Ionization energy
- Ac: 5.38 eV
- Lr: 4.96 eV
- Ni: 7.64 eV
- Cf: 6.28 eV
- Ge: 7.90 eV
- Hg: 10.44 eV
- B: 8.30 eV
- Na: 5.14 eV
- Bk: 6.20 eV
- Se: 9.75 eV